Simulation summary

DFT-r2SCAN gives Li$_3$Mg$_2$TaO$_6$ (C2/m) an electron effective mass m* of 1.60 m₀. HSE06 + spin-orbit coupling gives MgS/In0.3125Ga0.6875P on GaAs(110) an E$_v$(first layer) - E$_v$(second layer) of -2.205 eV, a calculated bandgap of the first layer of 4.532 eV and a calculated bandgap of the second layer of 1.924 eV. DFT-r2SCAN predicts that shandite-type Ni$_3$In$_2$S$_2$ has a lightness in the CIE L*a*b* color space of 71, a CIE 1976 a* coordinate of -2, a CIELAB b* of 4 and a C* (CIELAB color) of 4. r2SCAN+rVV10 predicts that K$_4$CeDy$_3$S$_8$ (R-3m) has an E(VB) − E(VB−1) in the spin channel of the valence-band maximum of 2.04 eV and an energy separation between the spin-up and spin-down valence-band maxima of 2.01 eV. vdW-DF3-opt2 predicts that CsRbLi$_2$Hg$_2$Te$_4$ (Cmm2) has an average volume per atom of 34.7 Å3/atom. PBEsol+DMFT predicts that HfNbSe$_3$Te (P3m1) has a largest screened d-shell local moment in the paramagnetic phase of 0.273 Bohr magnetons, a max. d-shell μ$_{inst}$ of 1.763 Bohr magnetons and a quasiparticle mass enhancement of 1.184. DFT-r2SCAN gives CuSnF$_6$ (P-1) (at a temperature of 300 K) a lattice thermal conductivity κ$_L$ in the a direction of 4.2 W/m·K, a LTC along the b-axis of 3.4 W/m·K and a κ$_{ph}$ ∥ c of 5.4 W/m·K. DFT-r2SCAN gives Li$_2$HoBiS$_4$ (P2/m) (remark: 4f levels left out) an E above hull of 5 meV per atom, a mass density of 5.13 g/cm³ and a spin-orbit-corrected formation energy per atom of -1.446 eV atom⁻¹. PBEsol + spin-orbit coupling predicts that SrNiSn$_3$ (I4mm) has a highest phonon energy ħω_max of 29 meV. DFT-r2SCAN predicts that Pd$_2$Au$_3$Ga$_2$ (C2/m) has an absolute value of the nuclear quadrupole coupling constant of gallium of 22.9 MHz and a highest Ga NQR frequency of 11.5 MHz. r2SCAN+U gives hexagonal CoO a mean Bader atomic volume of cobalt of 11.0 Å3 and a mean Bader atomic volume of oxygen of 12.9 Å3. DFT-r2SCAN predicts that WRh$_3$Ga$_2$ (P4/mmm) has an orbital-resolved DOS at E$_F$ for W 5d (eV⁻¹ per W atom) of 0.79, an orbital-resolved DOS at E$_F$ for Rh 4d (eV⁻¹ per Rh atom) of 0.46, an orbital-resolved DOS at E$_F$ for Ga 4s (eV⁻¹ per Ga atom) of 0.027 and an orbital-resolved DOS at E$_F$ for Ga 4p (eV⁻¹ per Ga atom) of 0.14. DFT-HSE06 predicts that Ga on Zn's site in ZnGa2GeN4 (I-42m) has a donor level (+/0) above E$_v$ of 2.96 eV and a donor level (+/0) below E$_c$ of 0.03 eV. r2SCAN+rVV10 shifted to the HSE06 gap gives C6H5Br3Se (C2/c) a long-wavelength limit of the optical refractive index n$_∞$ of 2.37, an electronic part of the relative permittivity (ε$_{el}$) of 5.62, a refractive index at 589 nm of 2.87, a Δn(λ → ∞) of 0.600, a double refraction for 589 nm light of 1.195 and an energy at which direct absorption first reaches 1 per micrometre of 2.45 eV. DFT-r2SCAN predicts that TaPt$_2$Al (P4/mmm) has a DOS within ~0.2 eV of E$_F$ of 0.609 states/eV per atom and an average v$_F$ of 4.846 10⁵ m/s. r2SCAN shifted to the HSE06 gap gives YbB$_4$O$_7$ (Pmn2$_1$) an energy at which direct absorption first reaches 1 per micrometre of 5.29 eV, a calculated energy difference ΔE (absorption onset minus band gap) of 0.35 eV, an energy at which direct absorption first reaches 10 per micrometre of 5.75 eV, a direct contribution to the absorption coefficient at 589 nm of 0.00 per μm and an ideal PCE at 0.5 μm absorber thickness (direct transitions only) of 0.0 %. DFT-r2SCAN gives the (010) facet of Hf$_2$Zr$_2$NbN$_5$ (Imm2) (4.5-Å-thick slab) a DOS within ~0.2 eV of E$_F$ of 0.510 states/eV per atom. DFT-r2SCAN gives La$_2$O$_2$(CO$_3$) (Ama2) an incompressibility of 115 GPa. DFT-HSE06 predicts that YCuOSe (P4/nmm) has a unit-cell parameter a of 3.875 Å, a unit cell dimension c of 8.783 Å, a mass density of 6.231 g/cm³, a mean distance to the closest neighbouring atom of 2.373 Å and an average bond length from Se to its 4 closest atoms of 2.517 Å. Experiment gives it a = 3.881, c = 8.743 Å. r2SCAN+rVV10 gives cubic C(111) covered by NiSi$_2$(111) a shortest nearest-neighbor distance across the interface of 1.93 Å. DFT-r2SCAN gives PuTaO$_4$ (P2/c) an average volume per atom of 13.2 Å3/atom. DFT-HSE06 predicts that Rb$_3$K$_3$ZnF$_8$ (R-3m) has a calculated minimum direct energy gap of 6.54 eV and a calculated band gap with SOC of 6.48 eV. HISS gives Y$_2$Sc$_2$Se$_3$S (Pm) (-1% (001) biaxial strain) a DOS within ~0.2 eV of E$_F$ of 0.117 states/eV per atom, a strain-induced change in total energy of 2.113 meV per atom and an average in-plane normal stress (+ tensile, − compressive) of -1.572 GPa. DFT-r2SCAN predicts that the (100) facet of ullmannite-type IrSbS (terminated by SbS over Ir, from the bulk band edges) has a surface ionisation energy of 5.61 eV. DFT-r2SCAN predicts that CsInO2 (I-42d) has a formation energy of -1.68 eV atom⁻¹. DFT-r2SCAN gives Cu$_2$SF (Imma) a daylight transmittance of a 10 nm film of 77 %, a bandwidth of hyperbolic dispersion of 0.00 eV and a ⟨ε$_2$^inter⟩ (800–2500 nm) of 11. HSE06 + spin-orbit coupling gives electrons in the conduction band of SrAlGeF (P4/nmm) a thermoelectric power at 600 K and a carrier density of 1e+18 cm⁻³ of 50 μV K⁻¹ and a thermoelectric power at 600 K and a carrier density of 1e+19 cm⁻³ of 46 μV K⁻¹. DFT-r2SCAN predicts that Ni12RhGe3 (P4/mmm) has a calculated bandgap energy of 0.00 eV. DFT (LDA) predicts that YScSe (P4/nmm) has a DOS within ~0.2 eV of E$_F$ of 0.763 states/eV per atom. r2SCANh predicts that CoGa$_3$ (P4$_2$/mnm) has an average volume per atom of 15.1 Å3/atom. Measurements on it find a volume of 15.64 Å³/atom (diffraction). r2SCAN with HSE06's shift gives non-crystalline hafnium aluminum yttrium oxide (Al/(Hf+Al+Y) = 0.29, Y/(Hf+Al+Y) = 0.12) (remark: a learned potential made the glass) a calculated Tauc optical gap of 5.771 eV and a refractive index at 633 nm of 1.981. r2SCAN+rVV10 gives non-crystalline Se-Ga-As-Sb (25 at.% Ga, 13 at.% As and 7 at.% Sb, balance Se) (remark: a learned potential made the glass) a ρ of 4.846 g/cm³, a Young's modulus of 28.354 GPa, a mean number of nearest neighbours of 2.967, an average bond distance of 2.474 Å and a formation energy per atom of -0.392 eV atom⁻¹.